Computed values

* V₃ReW₂P₆ (space group P-31m, #162): PBEsol+DMFT Sommerfeld coefficient γ 15.72 mJ/(mol K²)
* Ca₂Mg(BO₃)₂ (space group C2/m, #12): r2SCAN meta-GGA heat capacity at 50 K and constant volume 20 J/(mol K), heat capacity at 100 K and constant volume 72 J/(mol K), heat capacity at 200 K and constant volume 143 J/(mol K), heat capacity at 298 K and constant volume 182 J/(mol K), heat capacity at 600 K and constant volume 236 J/(mol K), heat capacity at 1000 K and constant volume 258 J/(mol K)
* CaScAl₂ (space group P4/mmm, #123): r2SCAN meta-GGA energy above the ground-state hull 69 meV atom⁻¹, E_coh 3.66 eV/atom, total DOS at the Fermi energy 0.48 per eV per atom, band value of the electronic specific heat coefficient 4.52 mJ/(mol K²), theoretical density 2.61 g/cc
* rock-salt yttrium monosulphide (YS): r2SCAN meta-GGA energy above the ground-state hull 0.0 meV atom⁻¹, E_coh 5.80 eV/atom, total DOS at the Fermi energy 0.45 per eV per atom, band value of the electronic specific heat coefficient 2.12 mJ/(mol K²), theoretical density 4.76 g/cc; vs experiment: Sommerfeld coefficient = 3 mJ/(mol K²) (single crystal, low-temperature specific heat), density = 4.95 g/cm³ (cubic, theoretical density)
* SrRhBi₂ (space group P4/nmm, #129): r2SCAN+rVV10 energy above the ground-state hull 33 meV atom⁻¹, E_coh 3.80 eV/atom, total DOS at the Fermi energy 0.46 per eV per atom, band value of the electronic specific heat coefficient 4.32 mJ/(mol K²), theoretical density 9.15 g/cc, formation energy with SOC -0.558 eV/atom
* Cd₂LaRh (space group Cmcm, #63): PBEsol+DMFT Sommerfeld coefficient γ 5.792 mJ/(mol K²)
* Ti₃Cu₄Si₄ (space group Immm, #71): r2SCAN meta-GGA energy above the ground-state hull 21 meV atom⁻¹, E_coh 4.85 eV/atom, total DOS at the Fermi energy 0.42 per eV per atom, band value of the electronic specific heat coefficient 10.9 mJ/(mol K²), theoretical density 5.69 g/cc
* NiPt₂Cu (space group P4/mmm, #123): r2SCAN meta-GGA energy above the ground-state hull 24 meV atom⁻¹, E_coh 5.11 eV/atom, total DOS at the Fermi energy 0.68 per eV per atom, band value of the electronic specific heat coefficient 6.40 mJ/(mol K²), theoretical density 16 g/cc, formation energy with SOC -0.122 eV/atom
* VIr₃Ga₂ (space group P4/mmm, #123), at 5 GPa: PBEsol+DMFT Sommerfeld coefficient γ 7.986 mJ/(mol K²)
* β-molybdenum monoboride (MoB): PBEsol+DMFT Sommerfeld coefficient γ 2.302 mJ/(mol K²); vs experiment: MoB (phase not stated): Sommerfeld coefficient = 2.32 mJ/(mol K²)
* LaRhSi₂ (space group Pnma, #62): r2SCAN meta-GGA energy above the ground-state hull 28 meV atom⁻¹, E_coh 5.64 eV/atom, total DOS at the Fermi energy 0.44 per eV per atom, band value of the electronic specific heat coefficient 4.16 mJ/(mol K²), theoretical density 6.48 g/cc
* Hf₂VSe₃Te₃ (space group P3m1, #156), using the Hf₂TaSe₃Te₃ cell parameters: PBEsol+DMFT Sommerfeld coefficient γ 42.489 mJ/(mol K²)
* MnP-type nickel monosilicide (NiSi), ε_[001] = -3%, uniaxial: PBEsol+DMFT Sommerfeld coefficient γ 1.302 mJ/(mol K²); vs experiment: unstrained NiSi (Pnma): Sommerfeld coefficient = 1.73 mJ/(mol K²)
* FePd₂Te₂ (space group Ibam, #72): r2SCAN meta-GGA energy above the ground-state hull 75 meV atom⁻¹, E_coh 3.71 eV/atom, total DOS at the Fermi energy 0.43 per eV per atom, band value of the electronic specific heat coefficient 5.00 mJ/(mol K²), theoretical density 7.90 g/cc, formation energy with SOC -0.218 eV/atom
* Zr6GeP2 (space group P-62m): r2SCAN meta-GGA energy above the ground-state hull 50 meV atom⁻¹, E_coh 5.99 eV/atom, total DOS at the Fermi energy 0.26 per eV per atom, band value of the electronic specific heat coefficient 5.40 mJ/(mol K²), theoretical density 6.54 g/cc
* LaCo (space group P6₃/mmc, #194), under biaxial strain of +1% in the (0001) plane, other dimensions fixed: PBEsol+DMFT Sommerfeld coefficient γ 17.356 mJ/(mol K²)